r²SCAN run on Li2CdGeO4 in Pmn21 finished: volumetric elastic modulus at 0 K = 75 GPa, volumetric elastic modulus at 300 K = 74 GPa, Cp(300 K) = 149.6 J/(mol K), specific heat (300 K) = 0.570 J g⁻¹ K⁻¹
r²SCAN run on ω-tungsten diboride (WB2) finished: volumetric elastic modulus at 0 K = 326 GPa, volumetric elastic modulus at 300 K = 323 GPa, Cp(300 K) = 49.5 J/(mol K), specific heat (300 K) = 0.241 J g⁻¹ K⁻¹, electronic heat capacity = 0.6 J/(mol K); vs observed: bulk modulus 349 GPa (powder, ultrasonic)
r²SCAN run on ilmenite-type CuVO3 in R-3 finished: volumetric elastic modulus at 0 K = 156 GPa, volumetric elastic modulus at 300 K = 148 GPa, Cp(300 K) = 99.5 J/(mol K), specific heat (300 K) = 0.612 J g⁻¹ K⁻¹
r2SCAN+U run on tetragonal CaV4O9 in P4/n finished: volumetric elastic modulus at 0 K = 50 GPa, volumetric elastic modulus at 300 K = 49 GPa, Cp(300 K) = 256 J/(mol K), specific heat (300 K) = 0.661 J g⁻¹ K⁻¹